Calculated properties

Li4NBr in R-3m | r²SCAN shifted to the HSE06 gap | refractive index in the long-wavelength limit: 1.96 | high-frequency dielectric constant: 3.85 | refractive index at 589 nm: 2.06 | long-wavelength Δn: 0.065 | Δn at 589 nm: 0.064 | Abbe number: 13
MnNdO4 in I41/amd | r²SCAN+U shifted to the HSE06 gap | refractive index in the long-wavelength limit: 2.06 | high-frequency dielectric constant: 4.26 | refractive index at 589 nm: 2.14 | long-wavelength Δn: 0.178 | Δn at 589 nm: 0.202 | Abbe number: 18
TcCsH2Br8 in P-1 | r²SCAN+rVV10 shifted to the HSE06 gap | refractive index in the long-wavelength limit: 2.30 | high-frequency dielectric constant: 5.30 | refractive index at 589 nm: 2.39 | long-wavelength Δn: 0.419 | Δn at 589 nm: 0.544 | direct absorption onset at α = 1 μm⁻¹: 1.00 eV
ordered GeTe0.5Se0.5 in R3m | r²SCAN+rVV10 shifted to the HSE06 gap | refractive index in the long-wavelength limit: 3.99 | high-frequency dielectric constant: 15.9 | refractive index at 589 nm: 4.59 | long-wavelength Δn: 0.125 | Δn at 589 nm: 0.877 | direct absorption onset at α = 1 μm⁻¹: 1.43 eV
K2SrZrTe4 in P2/m | r²SCAN+rVV10 shifted to the HSE06 gap | refractive index in the long-wavelength limit: 2.73 | high-frequency dielectric constant: 7.43 | refractive index at 589 nm: 3.73 | long-wavelength Δn: 0.410 | Δn at 589 nm: 0.853 | direct absorption onset at α = 1 μm⁻¹: 0.96 eV
Cu2O(AsO4) in Pc | r²SCAN shifted to the HSE06 gap | refractive index in the long-wavelength limit: 2.86 | high-frequency dielectric constant: 8.19 | refractive index at 589 nm: 2.82 | long-wavelength Δn: 0.476 | Δn at 589 nm: 0.744 | direct absorption onset at α = 1 μm⁻¹: 1.36 eV
YLiNaCl5 in C2/c | r²SCAN+rVV10 shifted to the HSE06 gap | refractive index in the long-wavelength limit: 1.66 | high-frequency dielectric constant: 2.76 | refractive index at 589 nm: 1.69 | long-wavelength Δn: 0.020 | Δn at 589 nm: 0.022 | Abbe number: 42
LaSr2F8 in Immm | r²SCAN shifted to the HSE06 gap | refractive index in the long-wavelength limit: 1.76 | high-frequency dielectric constant: 3.11 | refractive index at 589 nm: 2.04 | long-wavelength Δn: 0.509 | Δn at 589 nm: 1.070 | direct absorption onset at α = 1 μm⁻¹: 2.53 eV
C6H14N2O10 in P-1 | r²SCAN+rVV10 shifted to the HSE06 gap | refractive index in the long-wavelength limit: 1.61 | high-frequency dielectric constant: 2.60 | refractive index at 589 nm: 1.63 | long-wavelength Δn: 0.169 | Δn at 589 nm: 0.186 | Abbe number: 45
C16H17F3N2O2 in P-1 | r²SCAN+rVV10 shifted to the HSE06 gap | refractive index in the long-wavelength limit: 1.74 | high-frequency dielectric constant: 3.02 | refractive index at 589 nm: 1.81 | long-wavelength Δn: 0.311 | Δn at 589 nm: 0.423 | Abbe number: 11
C12H12N4O8P2Zn2 in P21/c | r²SCAN+rVV10 shifted to the HSE06 gap | refractive index in the long-wavelength limit: 1.76 | high-frequency dielectric constant: 3.11 | refractive index at 589 nm: 1.80 | long-wavelength Δn: 0.296 | Δn at 589 nm: 0.338 | Abbe number: 25
Fr2NiH4 in P42/mnm | r²SCAN shifted to the HSE06 gap | refractive index in the long-wavelength limit: 1.75 | high-frequency dielectric constant: 3.05 | refractive index at 589 nm: 1.81 | long-wavelength Δn: 0.006 | Δn at 589 nm: 0.024 | Abbe number: 15
NH4VO3 in Pbcm | r²SCAN+rVV10 shifted to the HSE06 gap | refractive index in the long-wavelength limit: 1.89 | high-frequency dielectric constant: 3.56 | refractive index at 589 nm: 1.93 | long-wavelength Δn: 0.143 | Δn at 589 nm: 0.148 | Abbe number: 26 [measured: refractive index = 1.925 (powder, at 589 nm, greatest principal value, grain immersion in white light)]
V2O9Se2 in P21/c | r²SCAN+rVV10 shifted to the HSE06 gap | refractive index in the long-wavelength limit: 2.16 | high-frequency dielectric constant: 4.68 | refractive index at 589 nm: 2.26 | long-wavelength Δn: 0.153 | Δn at 589 nm: 0.212 | Abbe number: 14
La3YO6 in R-3 | r²SCAN shifted to the HSE06 gap | refractive index in the long-wavelength limit: 1.93 | high-frequency dielectric constant: 3.72 | refractive index at 589 nm: 1.96 | long-wavelength Δn: 0.009 | Δn at 589 nm: 0.010 | Abbe number: 39
MnPo2O6 in P21/c | r²SCAN+U shifted to the HSE06 gap | refractive index in the long-wavelength limit: 2.34 | high-frequency dielectric constant: 5.50 | refractive index at 589 nm: 2.45 | long-wavelength Δn: 0.125 | Δn at 589 nm: 0.149 | Abbe number: 17